{"formula": "La3YO6", "sg": "Ia-3", "xc": "r²SCAN", "isochoric heat capacity (50 K) [J/(mol K)]": 37, "isochoric heat capacity (100 K) [J/(mol K)]": 102, "isochoric heat capacity (200 K) [J/(mol K)]": 182, "isochoric heat capacity (298 K) [J/(mol K)]": 213, "isochoric heat capacity (600 K) [J/(mol K)]": 239, "isochoric heat capacity (1000 K) [J/(mol K)]": 246}
{"formula": "Ti2ZnAl3", "sg": "P6_3/mmc", "case": "(10-10) facet, 8.9 Å slab", "xc": "PBEsol+DMFT", "electronic heat capacity coefficient γ [mJ/(mol K²)]": 20.178}
{"formula": "Nb3Si2", "sg": "P4/mbm", "xc": "r²SCAN", "energy above hull [meV/atom]": 16, "cohesive energy [eV/atom]": 6.43, "states at Fermi level [per eV per atom]": 0.66, "unenhanced Sommerfeld coefficient [mJ/(mol K²)]": 7.75, "density [g/cm³]": 7.01}
{"formula": "cubic Ti2C", "xc": "r²SCAN", "lowest optical phonon at the zone centre (negative if imaginary) [cm⁻¹]": 224.5, "mean linear thermal expansion coefficient at 300 K [10⁻⁶/K]": 4.531, "mean Grüneisen parameter at 300 K": 0.850, "heat capacity at constant pressure at 300 K [J/(mol K)]": 57.45, "entropy at 298.15 K [J/(mol K)]": 51.18}
{"formula": "Mg3Ni2PtIn3", "sg": "P-62m", "xc": "r²SCAN", "energy above hull [meV/atom]": 101, "cohesive energy [eV/atom]": 3.34, "states at Fermi level [per eV per atom]": 0.36, "unenhanced Sommerfeld coefficient [mJ/(mol K²)]": 7.65, "density [g/cm³]": 7.80, "formation energy with spin-orbit coupling [eV/atom]": -0.296}
{"formula": "V2O", "sg": "P-3m1", "xc": "PBEsol+DMFT", "electronic heat capacity coefficient γ [mJ/(mol K²)]": 6.858}
{"formula": "CaY2Pd", "sg": "P4/mmm", "xc": "r²SCAN", "energy above hull [meV/atom]": 96, "cohesive energy [eV/atom]": 3.98, "states at Fermi level [per eV per atom]": 0.89, "unenhanced Sommerfeld coefficient [mJ/(mol K²)]": 8.40, "density [g/cm³]": 4.54}
{"formula": "tetragonal spinel Zn2GeO4", "measured": "Zn2GeO4 (R-3): standard entropy = 145.1 J/(mol K) (298.15 K, third-law entropy from heat capacity measured from 0.5 to 400 K)", "xc": "r²SCAN", "vibrational entropy (50 K) [J/(mol K)]": 6.3, "vibrational entropy (100 K) [J/(mol K)]": 28.0, "vibrational entropy (200 K) [J/(mol K)]": 80.5, "vibrational entropy (298 K) [J/(mol K)]": 127.4, "vibrational entropy (600 K) [J/(mol K)]": 231.7, "vibrational entropy (1000 K) [J/(mol K)]": 316.4}
{"formula": "BaLu2S4", "sg": "Pnma", "xc": "r²SCAN", "isochoric heat capacity (50 K) [J/(mol K)]": 51.8, "isochoric heat capacity (100 K) [J/(mol K)]": 106.4, "isochoric heat capacity (200 K) [J/(mol K)]": 150.5, "isochoric heat capacity (298 K) [J/(mol K)]": 163.1, "isochoric heat capacity (600 K) [J/(mol K)]": 171.5, "isochoric heat capacity (1000 K) [J/(mol K)]": 173.6}
{"formula": "Ca2SbI", "sg": "R-3m", "xc": "PET-OMAD-S (machine-learned potential)", "lowest optical phonon at the zone centre (negative if imaginary) [cm⁻¹]": 48.90, "mean linear thermal expansion coefficient at 300 K [10⁻⁶/K]": 16.58, "thermal expansion coefficient across the c axis at 300 K [10⁻⁶/K]": 15.03, "thermal expansion coefficient along the c axis at 300 K [10⁻⁶/K]": 19.70, "mean Grüneisen parameter at 300 K": 1.071, "heat capacity at constant pressure at 300 K [J/(mol K)]": 98.36}
{"formula": "amorphous W0.7Nb0.12B0.18 alloy", "xc": "r²SCAN", "remark": "a learned potential made the glass", "vibrational entropy at 300 K [k_B per atom]": 3.79, "zero-point energy [meV/atom]": 39.8}
{"formula": "V3ZnN2", "sg": "P6_3/mmc", "case": "cell parameters taken from Ti3ZnN2", "xc": "PBEsol+DMFT", "electronic heat capacity coefficient γ [mJ/(mol K²)]": 20.994}
{"formula": "Sc6Co2Ge", "sg": "P-62m", "case": "double counting: fixed, bands: pbesol, kelvin: 600", "xc": "PBEsol+DMFT at 600 K with a fixed double counting", "magnetic ions' share of the states at the poorer edge of the gap by DMFT, taken as 0 if there is no gap or a wide band sets it [%]": 0.00, "electronic heat capacity coefficient by DMFT [mJ/(mol K²)]": 42.93}
{"formula": "Pa6NpN12", "sg": "R-3", "xc": "r²SCAN", "isochoric heat capacity (50 K) [J/(mol K)]": 66, "isochoric heat capacity (100 K) [J/(mol K)]": 165, "isochoric heat capacity (200 K) [J/(mol K)]": 306, "isochoric heat capacity (298 K) [J/(mol K)]": 376, "isochoric heat capacity (600 K) [J/(mol K)]": 445, "isochoric heat capacity (1000 K) [J/(mol K)]": 464}
{"formula": "D023-ZrGa3", "xc": "r²SCAN", "vibrational entropy (50 K) [J/(mol K)]": 12.8, "vibrational entropy (100 K) [J/(mol K)]": 46.8, "vibrational entropy (200 K) [J/(mol K)]": 102.4, "vibrational entropy (298 K) [J/(mol K)]": 139.6, "vibrational entropy (600 K) [J/(mol K)]": 207.2, "vibrational entropy (1000 K) [J/(mol K)]": 258.0}
{"formula": "Sb3Te5", "sg": "P-3m1", "xc": "PET-MAD, harmonic, on a structure that the potential relaxed and DFT didn't", "ratio of the lowest phonon gap's upper edge to its lower (1 if there is no gap) by a learned potential": 1, "zero-point energy by a learned potential [meV per atom]": 16.5, "vibrational entropy at 298 K by a learned potential [J/(mol K)]": 386.4}